compound	symmetry	case	method	remark	result	experimental value
Y3O3S	R-3	-	r2SCAN meta-GGA	-	bulk modulus B 113 GPa	-
ReS6Se2Ta3	Imm2, #44	-1.5% biaxial strain in the (010) plane	rVV10	-	volume per atom 19.8 Å³ per atom	-
C2TaZr2	C2/m, #12	-	r2SCAN meta-GGA	-	volume per atom 14.6 Å³ per atom	-
K5O3Rb	C2/m, #12	-	r²SCAN+rVV10	-	average Bader volume of Rb 32.2 Å³; average Bader volume of K 24.5 Å³; average Bader volume of O 24.6 Å³	-
B2Ba2MnO6	C2/m, #12	spins alternating (110) planes	r2SCAN meta-GGA	-	calculated E_gap 3.46 eV	-
Ni3Sb4Zr3	I-43d, #220	-	r2SCAN meta-GGA	-	distance to the convex hull 16 meV per atom; cohesive energy of the solid 4.84 eV atom⁻¹; density 8.28 g cm⁻³; formation enthalpy with spin-orbit coupling -0.714 eV atom⁻¹	-
Ba2CaN4W	Fddd, #70	holes	r²SCAN + SOC	-	Seebeck coefficient at 300 K and a carrier concentration of 1e+18 cm⁻³ 602 uV/K; Seebeck coefficient at 300 K and a carrier concentration of 1e+19 cm⁻³ 405 uV/K; Seebeck coefficient at 300 K and a carrier concentration of 1e+20 cm⁻³ 216 uV/K; Seebeck coefficient at 300 K and a carrier concentration of 1e+21 cm⁻³ 66 uV/K	-
glassy Si0.52Y0.42Al0.06OxNy (N/(N+O) = 0.12)	-	-	a learned potential	-	density 3.753 g cm⁻³; atomic density (N) 75.404 atoms/nm³; mean cationic coordination number 5.127	-
SrIrAl	Pbcm	-	r2SCAN meta-GGA	-	principal EFG component Vzz at the Sr site -7.86 ×10²¹ V/m²; ηQ(Sr) 0.50; Sr NQCC (absolute value) 57.9 MHz; highest Sr NQR frequency 9.46 MHz; principal EFG component Vzz at the Al site -2.75 ×10²¹ V/m²; ηQ(Al) 0.69	-
EuMgH4	Cmc21	-	r2SCAN meta-GGA	-	F_vib including zero-point energy at 50 K 124 meV per atom; F_vib including zero-point energy at 100 K 122 meV per atom; F_vib including zero-point energy at 200 K 114 meV per atom; F_vib including zero-point energy at 298 K 102 meV per atom; F_vib including zero-point energy at 600 K 39 meV per atom; F_vib including zero-point energy at 1000 K -91 meV per atom	-
Br6SnZr	C2/m, #12	ultrathin sheet, 2 layers	MACE-MPA-0+D3(BJ) (machine-learned potential)	-	cleavage energy 0.20 J/m^2	-
Sr2OsO5(OH)	P1	-	HSE06 hybrid DFT	-	largest unsigned sphere-projected magnetic moment among osmium sites 0.38 Bohr magnetons; largest unsigned sphere-projected magnetic moment among oxygen sites 0.12 Bohr magnetons	-
Br8CaCeNa2	P2/m, #10	-	HSE06 hybrid DFT	-	calculated minimum direct band gap 1.76 eV; calculated Eg^SOC 1.67 eV	-
HfLa2O12Ta2Zr	Pc, #7	-	r2SCAN meta-GGA	-	bulk modulus B 170 GPa	-
Mg2STe	P1, #1	-	SevenNet-l3i5 (machine-learned potential)	-	volume per atom 28.2 Å³ per atom	-
perovskite YGaO3	Pnma	-	r2SCAN meta-GGA	-	temperature coefficient of the conduction band edge at 300 K (fixed lattice) -0.30 meV/K; ZPR_c at fixed lattice constants -193 meV; conduction band edge shift at 300 K (fixed lattice) -238 meV	-
Ge3Si8Sn9	C2, #5	+2% uniaxial strain along [001], other dimensions held	r2SCAN meta-GGA	-	ΔE vs. the undeformed cell 3.279 meV per atom; applied uniaxial stress (σ > 0 for tension) 2.018 GPa	-
Co3Ni4Pd	P2/m	-	PET-OMat-S (machine-learned potential)	-	G_VRH 88.26 GPa; modulus of elasticity (Hill average) 228.1 GPa; polycrystalline Poisson's ratio ν (Hill average) 0.292; longitudinal wave speed cL in a polycrystal 5.653 km/s; isotropic aggregate VS 3.063 km/s; Debye temperature from elastic constants 451.8 K	-
thortveitite-type cadmium pyrovanadate	-	-	DFT (PBEsol)	doubtful: two programs disagree under PBEsol	mean linear thermal expansivity at 300 K 3.691 10⁻⁶/K	-
As4BeCdSn2	I-4, #82	-	r²SCAN+rVV10	-	mean vibrational wavenumber of the Be sublattice 433 1/cm; mean vibrational wavenumber of the Cd sublattice 108 1/cm; mean vibrational wavenumber of the Sn sublattice 136 1/cm; mean vibrational wavenumber of the As sublattice 171 1/cm	-
FeGa2Sc6	P-62m, #189	-	r2SCAN meta-GGA	-	magnetic moment per atom 0.09 μB/atom	-
Ag2CdS3SeSn	Cm, #8	-	HSE06+D3	-	calculated E_gap 1.20 eV	-
ferrous selenate (FeSeO4)	Pmn21, #31	-	HSE12	not the ground state	largest single-site spin moment (m_max) 3.630 Bohr magnetons	-
EuS4Ta	C2/c, #15	-	DFT (PBEsol)	-	volume per atom 21.6 Å³ per atom	-
anhydrous calcium sulfate (CaSO4)	P6422, #181	conduction electrons	HSE06 + SOC	-	Seebeck coefficient at 300 K and a carrier concentration of 1e+18 cm⁻³ -434 uV/K; Seebeck coefficient at 300 K and a carrier concentration of 1e+19 cm⁻³ -241 uV/K; Seebeck coefficient at 300 K and a carrier concentration of 1e+20 cm⁻³ -85 uV/K	-
Ag2S4TeTl2	C2/m, #12	-	r2SCAN meta-GGA	-	VB1–VB2 splitting 0.03 eV	-
(11-20) Mg2SSe surface	P3m1, #156	terminated by Mg2SSe over Mg2SSe	r2SCAN meta-GGA	-	surface energy σ 0.55 J/m^2	-
MgHg3S4	R3m	-	GW (G0W0 from HSE06)	-	calculated E_gap 1.05 eV	-
silver aluminum ditelluride (AgAlTe2)	I-42d, #122	-1.6% biaxial strain in the (110) plane	DFT (PBEsol)	-	calculated E_gap 1.16 eV	unstrained AgAlTe2 (chalcopyrite, I-42d): band gap = 2.35 eV
O5Pt2Y2	P42/m, #84	-	r2SCAN meta-GGA	-	conduction-band effective mass 1.35 mₑ	-
elemental lithium (Li)	Im-3m, #229	-	DFT-LDA	-	volume per atom 19.0 Å³ per atom	volume = 21.05 Å³/atom (20 K, diffraction)
AlNiTi	P-62m, #189	-	r2SCAN meta-GGA	-	free-carrier plasma frequency 2.32 eV; square root of the mean-square Fermi velocity 2.32 ×10⁵ m/s; λ × ρ0 24.5 ×10⁻¹⁶ Ω m²; smallest intraband plasma frequency 0.75 eV; largest principal plasma frequency 3.87 eV; resistivity × MFP along the best axis 9.10 ×10⁻¹⁶ Ω m²	-